Computed values

Y2In3Al3 [Pmmm]
functional: DFT-PBEsol
remark: without LO-TO splitting
highest Γ-point phonon frequency: 256 1/cm

MgP2 [Pna21]
functional: PET-OMAD-S (machine-learned potential)
remark: without LO-TO splitting
highest Γ-point phonon frequency: 455 1/cm

orthorhombic SrO₂ [Cmcm], +0.75% uniaxial strain along [001]
functional: DFT-r2SCAN
remark: without LO-TO splitting
highest Γ-point phonon frequency: 890 1/cm
measured: unstrained SrO2 (I4/mmm): highest zone-centre phonon = 865 cm⁻¹ (powder, Raman)

tetragonal Ta₂W₂Mo [I4mm]
functional: SevenNet-l3i5 (machine-learned potential)
remark: without LO-TO splitting
highest Γ-point phonon frequency: 205 1/cm

CaAg(SeO4)2 [C2/m]
functional: DFT-r2SCAN
remark: without LO-TO splitting
highest Γ-point phonon frequency: 936 1/cm

cubic HfNb [Fd3̄m]
functional: MACE-MPA-0 (machine-learned potential)
remark: without LO-TO splitting
highest Γ-point phonon frequency: 132 1/cm

Sc5Sb3S [P63/mcm]
functional: DFT-r2SCAN
remark: without LO-TO splitting
highest Γ-point phonon frequency: 378 1/cm

InAl3Sb4 [I-42m], +1% biaxial strain in the (100) plane
functional: DFT-r2SCAN
remark: without LO-TO splitting
highest Γ-point phonon frequency: 324 1/cm